Simulation summary

GdYCF2 (P3m1, #156)
functional: r2SCAN meta-GGA
field gradient Vzz (C): 0.037 ×10²¹ V/m²
field gradient's asymmetry (C): 0.13

indium gallium telluride In2GaTe4 (I-42m, #121)
functional: r2SCAN+rVV10
plasma frequency: 3.02 eV
rms Fermi velocity: 6.07 ×10⁵ m/s
resistivity times mean free path: 35.1 ×10⁻¹⁶ Ω m²
lowest plasma frequency: 1.89 eV
highest plasma frequency: 3.45 eV
resistivity times mean free path along best axis: 28.4 ×10⁻¹⁶ Ω m²

ordered Ba0.5Ca0.5AgSb (10-12) surface (P-3m1, #164), outermost layer Sb, subsurface Ag
functional: r2SCAN+rVV10
work function: 3.4 eV

orthorhombic BeSiN2
functional: r2SCAN meta-GGA
bulk modulus: 236 GPa

CaTiSi2O7 (C2, #5)
functional: r2SCAN meta-GGA
hole mass (at 6° from [10−1]): 1.6 m_e
hole mass (at 16° from [101]): 4.6 m_e
hole mass (along b): 7.7 m_e

strontium nickel rhodium oxide Sr3NiRh2O9 (P-3m1, #164)
functional: r2SCAN meta-GGA
mean field temperature: 815 K
Curie Weiss temperature: 779 K
magnon bandwidth: 435 meV

Ni(OH)F (R3m, #160)
functional: r2SCAN+U+rVV10
hole mass (in the ab plane): 2.0 m_e

Li2BaGeS4 (I-42m, #121)
functional: r2SCAN meta-GGA
quadrupole coupling size (Ba): 11.7 MHz
highest NQR line (Ba): 5.83 MHz
field gradient Vzz (Ge): -0.075 ×10²¹ V/m²
field gradient's asymmetry (Ge): 0.00
quadrupole coupling size (Ge): 0.355 MHz
highest NQR line (Ge): 0.059 MHz

Zn2SiO4 (I-42d), at 2.5 GPa
functional: r2SCANh
computed smallest direct gap: 4.451 eV
experiment: Zn2SiO4 (willemite, R-3) at ambient pressure: band gap = 5.4 eV

potassium copper zirconium selenide KCuZrSe3 (Cmcm, #63), Mg substitutional on Cu
functional: HSE06 hybrid DFT
transition level above valence band (+1/0): 1.01 eV
transition level below conduction band (+1/0): 0.00 eV

lutetium zirconium oxide Lu4Zr3O12 (P1, #1)
functional: r2SCAN shifted to the HSE06 gap
refractive index at 589 nm (at 56° from b): 2.02
refractive index at 589 nm (at 20° from a): 2.05
refractive index at 589 nm (at 35° from c): 2.06

Mg4IrPtGe2 (P-6m2)
functional: r2SCAN meta-GGA
volume: 17 Å³/atom

intermetallic Ho2Cu2In (110) surface (P4/mbm, #127), outermost layer half a plane of Ho, subsurface 2 In
functional: r2SCAN meta-GGA
work function: 3.9 eV

scandium vanadium molybdenum oxide Sc2VMoO6 (R3, #146)
functional: r2SCAN+U
highest phonon frequency: 680 cm-1
highest longitudinal phonon frequency at gamma: 678 cm-1
mean phonon frequency: 367 cm-1
Debye temperature of the mean phonon frequency: 703 K
widest phonon gap: 18 cm-1
zero point energy: 68.2 meV/atom

In3AlGa2P3Sb3 (P31c, #159)
functional: HSEsol
remark: doubtful: it includes the strain energy of another functional's geometry
energy relative to the P31m order with 67% unlike pairs: -0.440 meV/atom

intermetallic BaPd5Ga3 (Cmcm, #63)
functional: r2SCAN meta-GGA
mean Bader basin volume (Ba): 26.7 Å³
mean Bader basin volume (Pd): 19.8 Å³
mean Bader basin volume (Ga): 14.9 Å³

neodymium cobalt manganese oxide Nd2CoMnO6 (P21/c, #14), for T = 300 K
functional: r2SCAN+U
frequency below which heat is carried in 100 nm grains (50%): 71 cm-1
frequency below which heat is carried in 100 nm grains (90%): 242 cm-1

V(BF4)2 (C2/m, #12)
functional: r2SCAN+U+rVV10
site moments (V): 2.30 μB

La2Pd3CuZn4 (P-4m2)
functional: r2SCAN meta-GGA
interband ε2 (3 eV): 8.4
interband ε2 (5 eV): 4.5

C2H10N2S5 (P21212, #18)
functional: rVV10
mean electron effective mass: 1.24 m_e

AgCu2TeS (P21/m)
functional: r2SCAN meta-GGA
states at the Fermi level per eV per atom of its element (Ag 4d): 0.13
states at the Fermi level per eV per atom of its element (Cu 3d): 0.34
states at the Fermi level per eV per atom of its element (Te 5s): 0.011
states at the Fermi level per eV per atom of its element (Te 5p): 0.94
states at the Fermi level per eV per atom of its element (S 3p): 0.57

calcium lanthanum iron oxide Ca2LaFeO6 (R-3, #148), neutral H at an interstitial site, 40-atom supercell
functional: r2SCAN+rVV10
remark: not the ground state
net spin moment of the cell: 13 μB
largest spin moment on one atom: 3.170 μB

rubidium mercury ruthenium oxide RbHgRu2O8 (C2/m, #12)
functional: r2SCAN shifted to the HSE06 gap
computed onset above band gap: 0.19 eV
onset of direct absorption at 10 per μm: 0.63 eV
direct absorption at 589 nm: 21 per μm
efficiency of an ideal solar cell 0.5 μm thick by direct absorption: 7.7 %

A15 Nb3Al
functional: r2SCAN meta-GGA
formation energy: -0.2 eV/atom
experiment: formation enthalpy = -77 kJ/mol (powder, 298 K, Knudsen effusion vapour pressure)

Sc8RuAg2 (C2/m)
functional: r2SCAN meta-GGA
shear modulus: 36.3 GPa
Young's modulus: 94.2 GPa
Poisson ratio: 0.30
density: 4.76 g/cm³
hydrostatic bulk modulus: 78.3 GPa
universal anisotropy index: 0.18

intermetallic La5InGa2 (I4/mcm, #140)
functional: r2SCAN meta-GGA
states at the Fermi level: 0.96 per eV per atom

intermetallic Ba5AgGa2 (I4/mcm, #140)
functional: r2SCAN meta-GGA
volume: 41 Å³/atom

intermetallic Ti2NiPd (Pmm2, #25)
functional: r2SCAN meta-GGA
plasma frequency: 3.53 eV
rms Fermi velocity: 2.70 ×10⁵ m/s
resistivity times mean free path: 11.7 ×10⁻¹⁶ Ω m²
lowest plasma frequency: 2.51 eV
highest plasma frequency: 4.53 eV
resistivity times mean free path along best axis: 7.40 ×10⁻¹⁶ Ω m²

BaTiO3/BaSn0.75Ti0.25O3 on SrZr0.25Sn0.75O3(001)
functional: a dielectric-dependent hybrid with spin–orbit coupling
hole barrier from the first layer into the second: 0.684 eV
computed first layer's gap: 3.09 eV
computed second layer's gap: 4.45 eV

KLaHf2Te2O12 (Pc, #7)
functional: r2SCAN meta-GGA
net magnetic moment: 0.0 μB/atom

francium fluoride FrF2 (I4/mmm, #139)
functional: r2SCAN shifted to the HSE06 gap
refractive index at 589 nm (across c): 1.48
refractive index at 589 nm (along c): 1.96

SrRhIrSn2 (P4/nmm)
functional: r2SCAN meta-GGA
field gradient Vzz (Sr): 2.39 ×10²¹ V/m²
field gradient's asymmetry (Sr): 0.00
quadrupole coupling size (Sr): 17.6 MHz
highest NQR line (Sr): 2.94 MHz
field gradient's asymmetry (Rh): 0.00